First-principles data

tetragonal Si3GeO8 (space group P-4m2) by SevenNet-0 (machine-learned potential) -> formation energy per atom -2.51 eV per atom
NbO2(OCN) (space group P21) by rev-vdW-DF2 -> formation energy per atom -1.66 eV per atom
trigonal Li7PS2 (space group P3m1) by DFT-PBE -> formation energy per atom -1.06 eV per atom
RbLiCl2 (space group Cmcm) by DFT-r2SCAN -> formation energy per atom -2.16 eV per atom
BaRh2 (space group Fd-3m) by r2SCAN+rVV10 -> formation energy per atom -0.16 eV per atom
tetragonal CuNa2CsO2 (space group I4/mmm) by r2SCAN+rVV10 -> formation energy per atom -1.25 eV per atom
cubic HgTe (space group F-43m) by DFT-r2SCAN -> formation energy per atom -0.20 eV per atom [lab value: formation enthalpy = -32.2 kJ/mol, or -0.167 eV/atom (cubic, 298 K)]
hexagonal YRbO2 (space group P6_3/mmc) by DFT-PBE -> formation energy per atom -2.69 eV per atom
chalcocyanite (CuSO4) by r2SCANh -> formation energy per atom -1.28 eV per atom [lab value: formation enthalpy = -769.9 kJ/mol (orthorhombic, 298 K)]
trigonal Zr6CO2 (space group P-31m) by DFT-r2SCAN -> formation energy per atom -1.52 eV per atom
rhombohedral Be11C4N2 (space group R-3m) by DFT-r2SCAN -> formation energy per atom -0.51 eV per atom
trigonal IrLa2I2 (space group P-3m1) by r2SCAN+rVV10 -> formation energy per atom -1.32 eV per atom
Cu3Au-type InPt3 by DFT-PBEsol -> formation energy per atom -0.37 eV per atom
Cs3AlGe2O7 (space group C2/c) by r2SCAN+rVV10 -> formation energy per atom -2.28 eV per atom
vacancy-ordered double perovskite Cs2WCl6 (space group Fm-3m) by r2SCAN+U -> formation energy per atom -1.71 eV per atom [lab value: formation enthalpy = -1446 kJ/mol (298 K, combustion calorimetry)]
monoclinic Ag2GeS3 (space group Cc) by DFT-HSE06 -> formation energy per atom -0.31 eV per atom [lab value: Ag2GeS3 (Cmc21): formation enthalpy = -198 kJ/mol, or -0.342 eV/atom (298 K, EMF)]
ε-HfH2 by DFT-r2SCAN -> formation energy per atom -0.53 eV per atom [lab value: formation enthalpy = -142 kJ/mol (H2 reaction calorimetry at 334 K)]
monoclinic HfLiRbO3 (space group C2/m) by r2SCANh -> formation energy per atom -2.82 eV per atom
tetragonal In2SrSe4 (space group I422) by r2SCAN+rVV10 -> formation energy per atom -1.16 eV per atom
cubic SnAuCd2 (space group F-43m) by PET-OMAD-S (machine-learned potential) -> formation energy per atom 0.01 eV per atom
tetragonal CuBi2O2Br3 (space group P-42m) by vdW-DF3-opt2 -> formation energy per atom -0.99 eV per atom
orthorhombic ScBC5 (space group Pmc2_1) by DFT-PBE -> formation energy per atom -0.19 eV per atom
tetragonal Cu3SbSe4 (space group I-42m) by DFT-r2SCAN -> formation energy per atom -0.23 eV per atom [lab value: formation enthalpy = -178.6 kJ/mol (powder, 298 K, EMF)]
Sm5Mg4N7S4 (space group P4/mmm) by r2SCAN+rVV10 -> formation energy per atom -1.54 eV per atom
NdTbO3 (space group P3m1) by DFT-r2SCAN -> formation energy per atom -3.71 eV per atom
tetragonal AlMg2LiGe2 (space group P-4m2) by DFT-r2SCAN -> formation energy per atom -0.28 eV per atom
orthorhombic CuPt (space group Pmmn) by PET-OMAD-S (machine-learned potential) -> formation energy per atom -0.09 eV per atom
monoclinic TlK4I5 (space group C2/m) by DFT-PBE -> formation energy per atom -1.34 eV per atom
trigonal Ni2Y2I (space group P-3m1) by r2SCAN+rVV10 -> formation energy per atom -0.68 eV per atom
α-Ga4GeO8 by DFT-PBE -> formation energy per atom -1.77 eV per atom
NaCuMnSe2 (space group P3m1) by DFT-r2SCAN -> formation energy per atom -0.85 eV per atom
tetragonal WCu5PS8 (space group P-4m2) by DFT-r2SCAN -> formation energy per atom -0.45 eV per atom